First-principles data

CaTaNbRu₃ (space group I4/mmm, tetragonal); PET-OMat-S (machine-learned potential); average volume per atom: 17 Å^3/atom
Pb₂Cd₂S₃Te (space group P4mm, tetragonal); MACE-MPA-0 (machine-learned potential); average volume per atom: 28 Å^3/atom
La₂Cu₃InAl₄ (space group P-4m2, tetragonal); r2SCAN; average volume per atom: 20 Å^3/atom
VPd₆In (space group P4/mmm, tetragonal), at 2.5 GPa; HSE06; average volume per atom: 15 Å^3/atom
NaAgSe (space group P4/nmm, tetragonal); r2SCAN; average volume per atom: 22 Å^3/atom
MoOs3 (space group Pmmn), -0.75% biaxial strain in the (100) plane; PET-OMAD-S (machine-learned potential); average volume per atom: 14 Å^3/atom
TaMnRu₂ (space group P4/mmm, tetragonal); r2SCAN; average volume per atom: 15 Å^3/atom
Be₂BAsSe₂ (space group Cmc2₁, orthorhombic); HSE06; average volume per atom: 16 Å^3/atom
Fe3Co5 (space group Fmmm); r2SCAN; average volume per atom: 11 Å^3/atom
Sc₃Pt₂Al (space group Immm, orthorhombic), -3% biaxial strain in the (001) plane; r2SCAN; average volume per atom: 18 Å^3/atom
BeCuGaTe₃ (space group Cm, monoclinic); HSE06; average volume per atom: 26 Å^3/atom
Be2PN3 (space group Cmc21), at 10 GPa; PBEsol; average volume per atom: 7 Å^3/atom
SrCa₄Bi₂O₂ (space group Pmm2, orthorhombic); r2SCAN0; average volume per atom: 25 Å^3/atom
TlO₃Cl (space group R3m, rhombohedral); r2SCAN; average volume per atom: 17 Å^3/atom
RhNi₂Sn (space group P4/mmm, tetragonal); HSEsol; average volume per atom: 13 Å^3/atom
Nb2MoRu5B2 (space group P4/mbm); r2SCAN; average volume per atom: 13 Å^3/atom
K2CeI5Br (space group Cm); r2SCAN; average volume per atom: 44 Å^3/atom
Cu₆Au₂Ga (space group C2/m, monoclinic); r2SCAN; average volume per atom: 14 Å^3/atom
RbPbYCl6 (space group P-31c); r2SCAN+rVV10; average volume per atom: 34 Å^3/atom
VCo₃Al₂ (space group P4/mmm, tetragonal); r2SCAN; average volume per atom: 12 Å^3/atom
SnMoO₅ (space group P-1, triclinic); r2SCAN+rVV10; average volume per atom: 12 Å^3/atom
GeSi7C2 (space group R3m), at 2 GPa; SG4; average volume per atom: 16 Å^3/atom
HfTiMoZn (space group P4mm, tetragonal); r2SCAN; average volume per atom: 17 Å^3/atom
2H-BaCoO3 (space group P63/mmc); r2SCAN+U; average volume per atom: 13 Å^3/atom; vs measured: BaCoO3 (P-6m2): volume = 13.11 Å³/atom (diffraction)
B2 VRu (space group Pm-3m), +1.5% uniaxial strain along [111]; LDA; average volume per atom: 13 Å^3/atom; vs measured: unstrained VRu (Pm-3m): volume = 13.50 Å³/atom (diffraction)
AgPbBr₃ (space group Pm, monoclinic), +1.2% biaxial strain in the (001) plane; r2SCAN; average volume per atom: 37 Å^3/atom
TiNb₅NiPt (space group Pmm2, orthorhombic), -0.75% biaxial strain in the (100) plane; r2SCAN; average volume per atom: 16 Å^3/atom
Mg₂Rh₁₂As₇ (space group P-6, hexagonal); r2SCAN; average volume per atom: 15 Å^3/atom
YTaN (space group P4/nmm, tetragonal); r2SCAN; average volume per atom: 16 Å^3/atom
pyrochlore Lu₂V₂O₇; r2SCAN; average volume per atom: 11 Å^3/atom
W₂CoAg (space group Pmm2, orthorhombic), at 4 GPa; PBEsol; average volume per atom: 14 Å^3/atom
BeZnI₄ (space group I222, orthorhombic); rVV10; average volume per atom: 36 Å^3/atom